Computed values

Calculations on AgLaSn (P6$_{3}$/mmc, #194) (with the lattice vectors of MgLaSn) with HSE06 yield a DOS near E$_{F}$ (about ±0.2 eV) of 0.260 states/eV per atom.
With r²SCAN, we obtain for Na5CuO2S (P4/mmm) a valence-band separation E$_{v1}$ − E$_{v2}$ of 0.00 eV.
With r²SCAN, we obtain for the (201) facet of B20 cobalt monogermanide (treated as non-magnetic) a surface energy σ of 1.49 J/m^2.
With revTPSS, we obtain for fct iron platinum (+3% [110]/[001] shear strain) a DOS near E$_{F}$ (about ±0.2 eV) of 0.620 states/eV per atom, an average Fermi velocity of 5.289 10⁵ m/s, a spin polarisation near the Fermi level of -39.05 %, a largest atomic spin magnetic moment of 2.921 Bohr magnetons, a strain-induced change in total energy of 4.974 meV atom⁻¹ and a stress in shear of 3.917 GPa. When FePt (P4/mmm) is measured, the ordered moment is 2.8 μB (for Fe, by neutron diffraction, on a bulk sample).
Calculations on BAsO$_{3}$ (P$\bar{1}$, #2) with r2SCAN+rVV10 yield an As quadrupolar coupling constant C$_{Q}$ (absolute value) of 215 MHz and a frequency of the uppermost As NQR line of 108 MHz.
Calculations on a neutral Ni-on-Ir antisite (next to 12 Ir) in Ir3Ni (P4/mmm) (32-atom cell) with GGA-PBEsol yield a DOS near E$_{F}$ (about ±0.4 eV) of 1.214 states/eV per atom.
With r²SCAN, we obtain for LaGa$_{6}$ (P4/nbm, #125) a mean Bader basin volume V$_{Bader}$ of La of 23.0 Å3 and a mean Bader basin volume V$_{Bader}$ of Ga of 19.9 Å3.
With r²SCAN, we obtain for U$_{2}$RhC$_{2}$ (I4/mmm, #139) a phonon free energy F$_{ph}$(50 K) of 44 meV atom⁻¹, a phonon free energy F$_{ph}$(100 K) of 40 meV atom⁻¹, a phonon free energy F$_{ph}$(200 K) of 23 meV atom⁻¹, a phonon free energy F$_{ph}$(298 K) of -3 meV atom⁻¹, a phonon free energy F$_{ph}$(600 K) of -124 meV atom⁻¹ and a phonon free energy F$_{ph}$(1000 K) of -341 meV atom⁻¹.
With SevenNet-l3i5 (machine-learned potential), we obtain for Ag$_{8}$Al (I4/mmm, #139) (biaxial ε$_{∥}$ = -3%, (110) plane) (remark: without LO-TO splitting) a maximum zone-center phonon frequency (no LO-TO splitting) of 188 cm⁻¹.
Calculations on MgGeSe$_{2}$ (P$\bar{3}$m1, #164) with HSE06 with spin–orbit coupling yield a thermopower S (undoped, a direction, 900 K) of -350 μV/K and an intrinsic S$_{cc}$(900 K) of -319 μV/K.
With r²SCAN, we obtain for Cu$_{20}$Nb$_{15}$Ni$_{20}$Ti$_{30}$Zr$_{15}$ metallic glass (remark: a learned potential made the glass) a vibrational specific heat (harmonic, T = 100 K) of 0.238 kJ/(kg K), a vibrational specific heat (harmonic, T = 150 K) of 0.300 kJ/(kg K), a vibrational specific heat (harmonic, T = 200 K) of 0.330 kJ/(kg K), a vibrational specific heat (harmonic, T = 250 K) of 0.345 kJ/(kg K), a vibrational specific heat (harmonic, T = 300 K) of 0.354 kJ/(kg K) and a vibrational specific heat (harmonic, T = 400 K) of 0.363 kJ/(kg K).
Calculations on TlAgCoCl$_{4}$ (I$\bar{4}$, #82) with r2SCAN+U+rVV10 yield a theoretical energy gap of 2.62 eV.
Calculations on the (011) facet of Fe(TeO$_{3}$)F (P2$_{1}$/c, #14) (outermost layer F, subsurface F and TeO) with r2SCAN+U yield an outward shift δz of outer F atoms with respect to mid-slab of 0.15 angstrom.
With r²SCAN, we obtain for Gd$_{2}$Re$_{3}$Si$_{5}$ (P4/mnc, #128) a size of the spin moment per gadolinium atom with spin-orbit interaction included of 7.01 Bohr magnetons.
Calculations on BaRuZn$_{3}$ (Imma, #74) with r²SCAN yield an Im ε$_{inter}$ at ħω = 0.5 eV of 26, an Im ε$_{inter}$ at ħω = 0.75 eV of 26, an Im ε$_{inter}$ at ħω = 1 eV of 25, an Im ε$_{inter}$ at ħω = 1.25 eV of 21, an Im ε$_{inter}$ at ħω = 1.5 eV of 19 and an Im ε$_{inter}$ at ħω = 2 eV of 11.
With GGA-PBEsol, we obtain for the (100) facet of Ba$_{2}$OHI (C2/m, #12) (d$_{slab}$ = 18.2 Å) a theoretical minimum direct band gap of 3.233 eV.
Calculations on Ga4AlP4As (I-4m2) with HISS+SOC yield a theoretical energy gap of 2.30 eV.
With r²SCAN, we obtain for TiCoPt$_{2}$ (I4/mmm, #139) a volume-specific absorption cross-section σ$_{abs}$/V of a small sphere in H₂O (400–700 nm) of 7.6 μm²/μm³ and a volume-specific absorption cross-section σ$_{abs}$/V of a small sphere in H₂O (700–1350 nm) of 3.0 μm²/μm³.
Calculations on a Se vacancy ($\mathrm{V_{Se}}$) in KLi$_{2}$AsSe$_{4}$ (I$\bar{4}$2m, #121) with r2SCAN+rVV10 with HSE06 band edges (remark: further charges may be stable) yield a spectral width of the emission at T = 300 K (e⁻ capture, initial q = +1) of 0.44 eV.
With r²SCAN, we obtain for Hf3ZrAu2 (P4mm) an electric field gradient V$_{zz}$ at Zr of -0.41 ×10²¹ V/m², an asymmetry parameter of the electric field gradient at Zr of 0.00, a Zr quadrupolar coupling constant C$_{Q}$ (absolute value) of 1.73 MHz and a frequency of the uppermost Zr NQR line of 0.520 MHz.
With r2SCAN shifted to the HSE06 gap, we obtain for Rb$_{2}$Cd$_{2}$Si$_{2}$O$_{7}$ (P$\bar{3}$1m, #162) a long-wavelength refractive index of 1.76, an ε$_{inf}$ of 3.10, a real part of the complex refractive index at 589 nm of 1.78, a Δn(λ → ∞) of 0.011, a birefringence Δn at 589 nm of 0.010 and an Abbe number of 52.
Calculations on TiNb2Te4 (C2/m) with r²SCAN yield a D(E$_{F}$) of 0.46 per eV per atom.
Calculations on GeP$_{2}$S$_{6}$ (R3, #146) with r2SCAN with spin–orbit coupling (remark: The undoped crystal's own electrons and holes change the coefficient by 10 μV/K or more up to 10¹⁸ per cm³ at 900 K, and the second set's often at heavier doping and lower temperature too. Those values hang on the gap, and on giving electrons and holes the same relaxation time. r2SCAN usually makes a gap too narrow. HSE06 gives these bands a gap of 1.79 eV) yield a thermopower S (undoped, a direction, 600 K) of -278 μV/K, a thermopower S (undoped, a direction, 900 K) of -97 μV/K, an intrinsic S$_{cc}$(600 K) of -682 μV/K and an intrinsic S$_{cc}$(900 K) of -441 μV/K.
Calculations on MnAgIn$_{2}$Se$_{2}$S$_{2}$ (Fmm2, #42) with GGA-PBEsol yield a DOS near E$_{F}$ (about ±0.4 eV) of 0.301 states/eV per atom, a spin polarisation near the Fermi level of -51.49 %, a largest atomic spin magnetic moment of 3.788 Bohr magnetons and an alloy formation enthalpy from the I$\bar{4}$2m parent compounds MnAgIn$_{2}$Se$_{4}$ and MnAgIn$_{2}$S$_{4}$ of 2.514 meV atom⁻¹.
With r²SCAN, we obtain for the (010) facet of Y$_{2}$ScN$_{3}$ (Immm, #71) (outermost layer Y$_{2}$ScN$_{3}$, subsurface Y$_{2}$ScN$_{3}$) a surface energy σ of 1.13 J/m^2.
With r²SCAN, we obtain for Ca$_{2}$Hf$_{3}$O$_{8}$ (C2/m, #12) a valence-band separation E$_{v1}$ − E$_{v2}$ of 0.11 eV.
With r2SCAN+rVV10, we obtain for CaGeCl$_{4}$ (C2, #5) an effective mass of electrons of 0.85 mₑ.
Calculations on KAgHfS3 (P21/m) with r²SCAN yield a minimum Ag–S interatomic distance of 2.47 angstrom, a minimum Hf–S interatomic distance of 2.50 angstrom and a minimum K–S interatomic distance of 3.20 angstrom.
With r²SCAN, we obtain for RhZn$_{5}$ (Cmmm, #65) a spectral width of the indefinite-permittivity range of 0.00 eV and a mean ε2 over 800–2500 nm (interband only, no Drude term) of 32.
With r²SCAN, we obtain for η-Mn3N2 (I4/mmm) (spins alternating (110) planes) a volumetric mass density of 6.097 g/cc and a ⟨d$_{NN}$⟩ of 1.992 angstrom.
With GGA-PBEsol, we obtain for BaAl$_{2}$Se$_{4}$ (I4/m, #87) (with the lattice vectors of BaFe$_{2}$Se$_{4}$) (remark: without LO-TO splitting) a maximum zone-center phonon frequency (no LO-TO splitting) of 552 cm⁻¹.
With r2SCAN with spin–orbit coupling, we obtain for MgCo$_{4}$As$_{2}$ (P4$_{2}$/mnm, #136) a spin contribution to the magnetization of 0.62 T.